The electron affinity is 0.31 eV for uranium.